Simulation summary

Calculations on triclinic V2MgBa2Si4O14 [P1] with r2SCAN+U yield a shear elastic modulus of 42.2 GPa, an elastic modulus of 108 GPa, a lateral contraction ratio ν of 0.28, a crystal density of 3.97 g/cc, a bulk modulus under hydrostatic loading of 76.8 GPa and an A^U of 0.99. With r2SCAN meta-GGA, we obtain for triclinic TiCuF6 [P-1] a shear elastic modulus of 24.9 GPa, an elastic modulus of 55.2 GPa, a lateral contraction ratio ν of 0.11, a crystal density of 3.70 g/cc, a bulk modulus under hydrostatic loading of 18.5 GPa and an A^U of 3.1. Calculations on tetragonal PtTaTi2 [P42/mmc] with r2SCAN meta-GGA yield a shear elastic modulus of 98.0 GPa, an elastic modulus of 251 GPa, a lateral contraction ratio ν of 0.28, a crystal density of 12 g/cc, a bulk modulus under hydrostatic loading of 191 GPa and an A^U of 0.24. Calculations on tetragonal MgSrBa2 [P4/mmm] with r2SCAN meta-GGA yield a shear elastic modulus of 8.2 GPa, an elastic modulus of 20.0 GPa, a lateral contraction ratio ν of 0.23, a crystal density of 3.05 g/cc, a bulk modulus under hydrostatic loading of 12.2 GPa and an A^U of 0.60. Calculations on monoclinic Ag2Ca2Ge [C2/c] with r2SCAN meta-GGA yield a shear elastic modulus of 19.6 GPa, an elastic modulus of 52.6 GPa, a lateral contraction ratio ν of 0.34, a crystal density of 5.37 g/cc, a bulk modulus under hydrostatic loading of 54.9 GPa and an A^U of 2.7. With r2SCAN+rVV10, we obtain for monoclinic SrSb3 [C2/m] a shear elastic modulus of 20.1 GPa, an elastic modulus of 50.3 GPa, a lateral contraction ratio ν of 0.25, a crystal density of 5.84 g/cc, a bulk modulus under hydrostatic loading of 33.2 GPa and an A^U of 1.1. With r2SCAN meta-GGA, we obtain for Ca2Fe2As2N [C2/m] a shear elastic modulus of 39.7 GPa, an elastic modulus of 100 GPa, a lateral contraction ratio ν of 0.26, a crystal density of 4.75 g/cc, a bulk modulus under hydrostatic loading of 69.3 GPa and an A^U of 0.40. With r2SCAN meta-GGA, we obtain for tetragonal Pt2RhNi9 [P4/mmm] a shear elastic modulus of 96.6 GPa, an elastic modulus of 253 GPa, a lateral contraction ratio ν of 0.31, a crystal density of 12 g/cc, a bulk modulus under hydrostatic loading of 222 GPa and an A^U of 0.45. With r2SCAN+rVV10, we obtain for HfBeSi [P-6m2] a shear elastic modulus of 129 GPa and an elastic modulus of 302 GPa. With r2SCAN meta-GGA, we obtain for Co2ZnGa2 [P4/mbm] a shear elastic modulus of 64.0 GPa, an elastic modulus of 167 GPa, a lateral contraction ratio ν of 0.31, a crystal density of 8.30 g/cc, a bulk modulus under hydrostatic loading of 143 GPa and an A^U of 1.0. Calculations on CsCl-type TlNd with r2SCAN meta-GGA yield a shear elastic modulus of 18.8 GPa, an elastic modulus of 50.9 GPa, a lateral contraction ratio ν of 0.35, a crystal density of 9.87 g/cc, a bulk modulus under hydrostatic loading of 58.0 GPa and an A^U of 3.1. With r2SCAN meta-GGA, we obtain for orthorhombic Zn2CuSc3N [Imma] a shear elastic modulus of 71 GPa and an elastic modulus of 176 GPa. Calculations on trigonal Al2YGe2 [P-3m1] with r2SCAN meta-GGA yield a shear elastic modulus of 40 GPa and an elastic modulus of 103 GPa. Calculations on Fe2Ni [Pnma] with r2SCAN meta-GGA yield a shear elastic modulus of 41.0 GPa, an elastic modulus of 115 GPa, a lateral contraction ratio ν of 0.40, a crystal density of 8.22 g/cc, a bulk modulus under hydrostatic loading of 184 GPa and an A^U of 19. Experimentally, Fe2Ni (alloy, Fm-3m) has a bulk modulus of 101.6 GPa (298 K, adiabatic). With r2SCAN+rVV10, we obtain for rhombohedral FeTb7I12 [R-3] a shear elastic modulus of 14.4 GPa, an elastic modulus of 35.4 GPa, a lateral contraction ratio ν of 0.23, a crystal density of 6.14 g/cc, a bulk modulus under hydrostatic loading of 21.8 GPa and an A^U of 0.17. Calculations on trigonal InGeSe3 [P-31m] with r2SCAN+rVV10 yield a shear elastic modulus of 18 GPa and an elastic modulus of 45 GPa. With r2SCAN+rVV10, we obtain for monoclinic BiSr6Sb2As [P21/c] a shear elastic modulus of 11.6 GPa, an elastic modulus of 30.7 GPa, a lateral contraction ratio ν of 0.32, a crystal density of 4.40 g/cc, a bulk modulus under hydrostatic loading of 28.0 GPa and an A^U of 0.91. With r2SCAN meta-GGA, we obtain for Ba3LuRu2O9 [P63/mmc] a shear elastic modulus of 62.6 GPa, an elastic modulus of 162 GPa, a lateral contraction ratio ν of 0.30, a crystal density of 7.22 g/cc, a bulk modulus under hydrostatic loading of 134 GPa and an A^U of 0.17. With r2SCAN meta-GGA, we obtain for ThGeS [I4/mmm] a shear elastic modulus of 62.2 GPa, an elastic modulus of 156 GPa, a lateral contraction ratio ν of 0.25, a crystal density of 8.28 g/cc, a bulk modulus under hydrostatic loading of 105 GPa and an A^U of 0.02. In experiments on ThGeS (tetragonal, P4/nmm), the density is 8.46 g/cm³ (powder, X-ray density). Calculations on Ti3NbFe [C2/m] with r2SCAN meta-GGA yield a shear elastic modulus of 44.6 GPa, an elastic modulus of 120 GPa, a lateral contraction ratio ν of 0.34, a crystal density of 6.18 g/cc, a bulk modulus under hydrostatic loading of 126 GPa and an A^U of 0.60. With r2SCAN+rVV10, we obtain for tetragonal Al2MgTe4 [I-4] a shear elastic modulus of 17 GPa and an elastic modulus of 44 GPa. Calculations on monoclinic RhNiY2 [P21/m] with r2SCAN meta-GGA yield a shear elastic modulus of 29.8 GPa, an elastic modulus of 80.6 GPa, a lateral contraction ratio ν of 0.35, a crystal density of 6.82 g/cc, a bulk modulus under hydrostatic loading of 89.3 GPa and an A^U of 0.76. Calculations on orthorhombic Sc3As2 [Pnma] with r2SCAN meta-GGA yield a shear elastic modulus of 58 GPa and an elastic modulus of 144 GPa. Calculations on tetragonal AlPt2LaSi [P4/nmm] with r2SCAN meta-GGA yield a shear elastic modulus of 38.8 GPa, an elastic modulus of 107 GPa, a lateral contraction ratio ν of 0.37, a crystal density of 10.3 g/cc, a bulk modulus under hydrostatic loading of 140 GPa and an A^U of 2.2. With r2SCAN meta-GGA, we obtain for CsMo3Se3 [P63/m] a shear elastic modulus of 17 GPa and an elastic modulus of 43 GPa. Calculations on tetragonal AlRu3Si2 [P4/mmm] with r2SCAN meta-GGA yield a shear elastic modulus of 119 GPa, an elastic modulus of 310 GPa, a lateral contraction ratio ν of 0.30, a crystal density of 8.49 g/cc, a bulk modulus under hydrostatic loading of 259 GPa and an A^U of 0.66. Calculations on tetragonal Bi2Pd9Y [P4/mmm] with r2SCAN meta-GGA yield a shear elastic modulus of 47.3 GPa, an elastic modulus of 127 GPa, a lateral contraction ratio ν of 0.35, a crystal density of 11.8 g/cc, a bulk modulus under hydrostatic loading of 140 GPa and an A^U of 0.16. With r2SCAN meta-GGA, we obtain for tetragonal ZnPtPdSc [I-4m2] a shear elastic modulus of 56.7 GPa, an elastic modulus of 152 GPa, a lateral contraction ratio ν of 0.34, a crystal density of 10.9 g/cc, a bulk modulus under hydrostatic loading of 156 GPa and an A^U of 1.1. Calculations on tetragonal TiSrLi2Se4 [I-42m] with r2SCAN meta-GGA yield a shear elastic modulus of 14 GPa and an elastic modulus of 38 GPa. Calculations on rhombohedral ScYO2 [R-3m] with r2SCAN meta-GGA yield a shear elastic modulus of 55 GPa and an elastic modulus of 145 GPa. Calculations on cubic Fe4NbTi [F-43m] with r2SCAN meta-GGA yield a shear elastic modulus of 93.7 GPa, an elastic modulus of 235 GPa, a lateral contraction ratio ν of 0.25, a crystal density of 7.52 g/cc, a bulk modulus under hydrostatic loading of 158 GPa and an A^U of 0.14. With r2SCAN+rVV10, we obtain for triclinic Ag2SbTe5 [P-1] a shear elastic modulus of 14.2 GPa, an elastic modulus of 39.2 GPa, a lateral contraction ratio ν of 0.38, a crystal density of 7.01 g/cc, a bulk modulus under hydrostatic loading of 55.4 GPa and an A^U of 6.2.